First ionization energy
- La: 538 kJ/mol
- Ce: 534 kJ/mol
- Pr: 528 kJ/mol
- Nd: 533 kJ/mol